First-principles data

1. AsLaTeY [No. 160]: r2SCAN+rVV10 modulus of rigidity 40.9 GPa, tensile modulus 103 GPa, Poisson's coefficient ν 0.26, ρ_calc 6.16 g/cm^3, bulk modulus B 69.9 GPa, universal elastic anisotropy (A_U) 1.4
2. Al6BeCo2O12 [No. 164]: r2SCAN+U modulus of rigidity 115 GPa, tensile modulus 293 GPa
3. Ba2GaPt2 [No. 15]: r2SCAN modulus of rigidity 23.7 GPa, tensile modulus 63.1 GPa, Poisson's coefficient ν 0.33, ρ_calc 9.46 g/cm^3, bulk modulus B 61.2 GPa, universal elastic anisotropy (A_U) 0.24
4. Hf4CuSi3 [Pmm2]: r2SCAN modulus of rigidity 94.1 GPa, tensile modulus 235 GPa, Poisson's coefficient ν 0.25, ρ_calc 10.5 g/cm^3, bulk modulus B 156 GPa, universal elastic anisotropy (A_U) 0.58
5. BaNi [R-3m]: r2SCAN+rVV10 modulus of rigidity 5.9 GPa, tensile modulus 16.3 GPa, Poisson's coefficient ν 0.37, ρ_calc 5.10 g/cm^3, bulk modulus B 20.3 GPa, universal elastic anisotropy (A_U) 35
6. filled skutterudite BaP12Ru4: r2SCAN modulus of rigidity 104 GPa, tensile modulus 258 GPa, Poisson's coefficient ν 0.24, ρ_calc 5.65 g/cm^3, bulk modulus B 164 GPa, universal elastic anisotropy (A_U) 0.03
7. Ca5GePd2 [No. 140]: r2SCAN modulus of rigidity 19.9 GPa, tensile modulus 51.5 GPa, Poisson's coefficient ν 0.29, ρ_calc 3.81 g/cm^3, bulk modulus B 41.1 GPa, universal elastic anisotropy (A_U) 0.29
8. Ga3Ta2Zr3 [No. 193]: r2SCAN modulus of rigidity 91 GPa, tensile modulus 227 GPa
9. Ti3Ta3Mn6Ge5Si [P-62m]: r2SCAN modulus of rigidity 90 GPa, tensile modulus 223 GPa
10. GePdTi [No. 189]: r2SCAN modulus of rigidity 65.9 GPa, tensile modulus 174 GPa, Poisson's coefficient ν 0.32, ρ_calc 8.08 g/cm^3, bulk modulus B 163 GPa, universal elastic anisotropy (A_U) 0.35
11. SrAu2In [P63/mmc]: r2SCAN modulus of rigidity 21.6 GPa, tensile modulus 56.3 GPa, Poisson's coefficient ν 0.30, ρ_calc 9.99 g/cm^3, bulk modulus B 37.4 GPa, universal elastic anisotropy (A_U) 1.5
12. C8H8Br2F2 [P21/c]: r2SCAN+rVV10 modulus of rigidity 4.9 GPa, tensile modulus 12.8 GPa, Poisson's coefficient ν 0.31, ρ_calc 2.33 g/cm^3, bulk modulus B 10.6 GPa, universal elastic anisotropy (A_U) 5.8
13. Cd2S4Si [No. 121]: r2SCAN+rVV10 modulus of rigidity 15 GPa, tensile modulus 39 GPa
14. Br3Cs3FFeI2 [No. 7]: r2SCAN+U modulus of rigidity 5 GPa, tensile modulus 12 GPa
15. perovskite KMgF3 [Pm-3m]: r2SCAN modulus of rigidity 51.5 GPa, tensile modulus 127 GPa, Poisson's coefficient ν 0.23, ρ_calc 3.17 g/cm^3, bulk modulus B 78.1 GPa, universal elastic anisotropy (A_U) 0.01; vs experiment: shear modulus = 48.8 GPa, Poisson's ratio = 0.234 (cubic perovskite, 298 K, Hill average of single-crystal elastic constants, ultrasonic pulse), density = 3.15 g/cm³ (perovskite, single crystal, 293 K, bulk density), bulk modulus = 75.1 GPa (adiabatic)
16. Y2W3Si4 [P21/c]: r2SCAN modulus of rigidity 110 GPa, tensile modulus 272 GPa, Poisson's coefficient ν 0.24, ρ_calc 9.32 g/cm^3, bulk modulus B 176 GPa, universal elastic anisotropy (A_U) 0.09
17. CP2Zr6 [No. 12]: r2SCAN modulus of rigidity 76.5 GPa, tensile modulus 194 GPa, Poisson's coefficient ν 0.27, ρ_calc 6.30 g/cm^3, bulk modulus B 139 GPa, universal elastic anisotropy (A_U) 0.31
18. Sr2AgSn2 [C2/m]: r2SCAN modulus of rigidity 26.9 GPa, tensile modulus 66.2 GPa, Poisson's coefficient ν 0.23, ρ_calc 5.69 g/cm^3, bulk modulus B 40.2 GPa, universal elastic anisotropy (A_U) 0.12
19. BiMg2O4 [No. 12]: r2SCAN modulus of rigidity 50.9 GPa, tensile modulus 133 GPa, Poisson's coefficient ν 0.31, ρ_calc 5.37 g/cm^3, bulk modulus B 114 GPa, universal elastic anisotropy (A_U) 0.61
20. Sr3Ir2As4 [C2/m]: r2SCAN modulus of rigidity 27.8 GPa, tensile modulus 70.3 GPa, Poisson's coefficient ν 0.27, ρ_calc 7.36 g/cm^3, bulk modulus B 46.1 GPa, universal elastic anisotropy (A_U) 2.3
21. orthorhombic ditungsten carbide: r2SCAN modulus of rigidity 176 GPa, tensile modulus 454 GPa, Poisson's coefficient ν 0.29, ρ_calc 16.9 g/cm^3, bulk modulus B 352 GPa, universal elastic anisotropy (A_U) 0.19; vs experiment: W2C (P-31m): Poisson's ratio = 0.286 (polycrystal); W2C (close-packed hexagonal, P63/mmc): Young's modulus = 421 GPa; W2C (hexagonal): density = 17.34 g/cm³ (theoretical)
22. CaLaPdGa [Amm2]: r2SCAN modulus of rigidity 13.1 GPa, tensile modulus 36.1 GPa, Poisson's coefficient ν 0.38, ρ_calc 5.70 g/cm^3, bulk modulus B 49.4 GPa, universal elastic anisotropy (A_U) 1.4
23. FNSr [No. 12]: r2SCAN modulus of rigidity 35.4 GPa, tensile modulus 90.8 GPa, Poisson's coefficient ν 0.28, ρ_calc 4.21 g/cm^3, bulk modulus B 69.2 GPa, universal elastic anisotropy (A_U) 0.32
24. Mn2TiSi [Fm-3m]: r2SCAN modulus of rigidity 105 GPa, tensile modulus 270 GPa
25. Fe5O12Si3 [No. 9]: r2SCAN+U modulus of rigidity 67.3 GPa, tensile modulus 178 GPa, Poisson's coefficient ν 0.32, ρ_calc 4.55 g/cm^3, bulk modulus B 163 GPa, universal elastic anisotropy (A_U) 0.06
26. Bi4SY5 [No. 87]: r2SCAN+rVV10 modulus of rigidity 40.3 GPa, tensile modulus 100 GPa, Poisson's coefficient ν 0.24, ρ_calc 7.48 g/cm^3, bulk modulus B 65.2 GPa, universal elastic anisotropy (A_U) 1.1
27. La3Si7Sr2 [No. 189]: r2SCAN modulus of rigidity 31.3 GPa, tensile modulus 80.7 GPa, Poisson's coefficient ν 0.29, ρ_calc 4.37 g/cm^3, bulk modulus B 63.5 GPa, universal elastic anisotropy (A_U) 0.29
28. Ru2Sb2Sr [No. 139]: r2SCAN modulus of rigidity 47.4 GPa, tensile modulus 120 GPa, Poisson's coefficient ν 0.27, ρ_calc 7.81 g/cm^3, bulk modulus B 83.7 GPa, universal elastic anisotropy (A_U) 0.38
29. Ni2O12Pt5 [No. 10]: r2SCAN+U modulus of rigidity 48 GPa, tensile modulus 121 GPa
30. HfMoPtTi [No. 216]: r2SCAN modulus of rigidity 89.2 GPa, tensile modulus 232 GPa, Poisson's coefficient ν 0.30, ρ_calc 12.9 g/cm^3, bulk modulus B 196 GPa, universal elastic anisotropy (A_U) 0.20
31. AgMgSr [No. 62]: r2SCAN modulus of rigidity 14.8 GPa, tensile modulus 38.9 GPa, Poisson's coefficient ν 0.31, ρ_calc 4.37 g/cm^3, bulk modulus B 34.5 GPa, universal elastic anisotropy (A_U) 0.74
32. Co2MgSc3 [No. 123]: r2SCAN modulus of rigidity 50.8 GPa, tensile modulus 123 GPa, Poisson's coefficient ν 0.21, ρ_calc 4.17 g/cm^3, bulk modulus B 71.0 GPa, universal elastic anisotropy (A_U) 0.34